## RbVF3 (Pm-3m, Z = 1, diffraction)
Lab-measured results
volume of the unit cell: 73.14 Å³, or 14.63 Å³ per atom

## HoP (Fm-3m, 8 atoms per cell, diffraction)
Lab-measured results
volume of the unit cell: 177.5 Å³, or 22.19 Å³ per atom

## Pd3Hf (DO24, P63/mmc, Z = 4)
Lab-measured results
volume of the unit cell: 249.2 Å³, or 15.57 Å³ per atom

## Ti3SnC2 (P63/mmc, 12 atoms per cell, polycrystal, X-ray diffraction)
Lab-measured results
volume of the unit cell: 158.9 Å³, or 13.24 Å³ per atom